DFT results

compound  symmetry  case  method  result  expt.
CdSb6S8I4  P-1  -  HSE06  calculated smallest direct gap 2.25 eV  -
B2 rhodium aluminide  -  -  PBEsol  room-temperature resistivity 4.4 μΩ-cm  -
GaAl2NP2  P3m1  under biaxial strain of -0.75% in the (0001) plane  PBEsol  min. optical phonon freq. at Γ (imag. as negative) 79.06 1/cm  -
NbSe2  C2/m  -  r2SCAN  hyperbolic window width ΔE 0.00 eV; CIE 1976 a,b chroma 19; perceptual lightness L* 67; red–green coordinate a* 8; CIE b* 18; minimum principal-axis plasma energy ħω_p,min 1.33 eV  -
YBO3 (yttrium borate)  R-3c  -  r2SCAN+U  E_f -3.43 eV per atom  -
Bi2SnTe2  R-3m  -  r2SCAN  density 7.84 g/cm3; formation energy with respect to competing phases 96 meV atom⁻¹; cohesive energy 2.58 eV per atom; DOS(E_F) 0.42 per eV per atom  -
ScInN2  R3m  under biaxial strain of +1.6% in the (0001) plane  PBEsol  Hill shear modulus 47.06 GPa; Hill-averaged Young's modulus 125.9 GPa; elastic stiffness coefficient c11 216.5 GPa; elastic stiffness coefficient c12 100.0 GPa; elastic stiffness coefficient c13 81.15 GPa  -
Os3Ga2B2  Cmmm  -  PBE  density 14.39 g/cm3; formation energy with respect to competing phases 379 meV atom⁻¹; cohesive energy 5.99 eV per atom; DOS(E_F) 0.48 per eV per atom  -
CdSnS2  P-6m2  -  PET-MAD-S 1.6 (machine-learned potential)  V/N 26.7 Å³ per atom  -
RuCoGeSi  -  (100) film, ca. 14 Å thick, in the ordered crystal's own setting, outermost Ge sites occupied by Pb  PBEsol  E_vac − E_F 3.92 eV  -
Li2BrCl  P4/mmm  -  PBEsol  Hill shear modulus 21.07 GPa; Hill-averaged Young's modulus 51.78 GPa; highest Gamma-point phonon wavenumber of the calculated cell 282.6 1/cm; ΔH_mix relative to LiCl (Fm-3m) and LiBr (Fm-3m) 15.36 meV atom⁻¹; Poisson's ratio ν_H in the Hill approximation 0.229; longitudinal wave speed c_L in a polycrystal 4.493 km s⁻¹  -
Li2ScIn  P63/mmc  -  r2SCAN  V/N 18.1 Å³ per atom  -
Cs3LuCl6  P21/c  -  HSE06  calculated energy band gap 6.45 eV  -
CoSi3P4  I-42m  -  a learned potential, quasi-harmonic to first order, on a structure that the potential relaxed and DFT didn't  direction-averaged linear CTE at 300 K (MLIP) 4.2 ppm/K; mean linear thermal expansion coefficient from 300 to 1000 K predicted by a machine-learning potential 5.4 ppm/K; mean Grüneisen constant at 300 K using a machine-learned force field 0.71; (∂P/∂T)_V at 300 K from a machine-learned interatomic potential 1.39 MPa/K; linear thermal expansion coefficient along the a axis at 300 K from a machine-learning potential 6.9 ppm/K; linear thermal expansion coefficient along the b axis at 300 K from a machine-learned potential 6.9 ppm/K  -
wurtzite GaN  P63mc  -  PBE+D3  V/N 11.6 Å³ per atom  volume 11.52 Å³/atom (diffraction)
PdAu  R-3m  uniaxially strained by +2.4% along [1-100], zero transverse strain  rev-vdW-DF2  calculated energy band gap 0.00 eV  -
WMoGeSi3(010) slab  Amm2  6.9 Å thick layer  PET-OMat-S (machine-learned potential)  specific surface energy 1.87 J/m^2  -
1T-hafnium disulfide  -  start: r²SCAN  G0W0@r2SCAN  smallest vertical quasi-particle gap at the G₀W₀ level with an r²SCAN reference 3.05 eV; lowest direct bandgap relative to the fundamental bandgap (one-shot GW from r2SCAN) 0.86 eV  -
SnReS4  P-6m2  -  PBE+D3(BJ)  K_0 53 GPa  -
K2PdH3  P4/mmm  -  r2SCAN+rVV10  V/N 20.9 Å³ per atom  -
Nb2TiC3  P-3m1  -  PBEsol  min. optical phonon freq. at Γ (imag. as negative) 136.6 1/cm; phonon-limited in-plane resistivity ρ_ab at 300 K 18.68 μΩ-cm; 300 K lattice-scattering resistivity along c 17.27 μΩ-cm; electron-phonon mass enhancement parameter λ 0.606; mean free path of electrons at 300 K 5.218 nm  -
LiClO4 (lithium perchlorate)  Pnma  -  r2SCAN0  magnetization M 0.00 Bohr magnetons per atom  -
KAu3Se2  P-3m1  compare: mixture  LDA  V_0 (LDA) 25.11 Å³ per atom; LDA formation energy -0.323 eV per atom  -
BaOs2As2  I4/mmm  -  LDA  density 10.83 g/cm3; DOS(E_F) 0.44 per eV per atom  -
MgBe2O3  Cc  -  HSE06  calculated smallest direct gap 7.17 eV  -
Zr3NbN4  Cmmm  -  PET-OMat-S (machine-learned potential)  E_f -1.60 eV per atom  -
InBN2  P-4m2  under biaxial strain of -1% in the (001) plane  PBEsol  E_strain 2.432 meV atom⁻¹; mean in-plane stress σ_∥ (positive = tensile) -3.750 GPa  -
2H-tin disulfide  -  under biaxial strain of -1% in the (0001) plane  PBE+D3  hole effective mass (harmonic mean over directions) 0.765 m0  -
Sc2CuGa3  P3m1  -  r2SCAN  magnetization M 0.00 Bohr magnetons per atom  -
NaAu2  P6/mmm  -  PBE+D3  V/N 18.6 Å³ per atom  NaAu2 (Fd-3m): volume 20.16 Å³/atom (diffraction)
LiGaSi2O6  Aea2  -  HSE06  calculated smallest direct gap 6.33 eV  -
Cs3SbO3  P213  -  HSEsol  magnetization M 0.00 Bohr magnetons per atom  -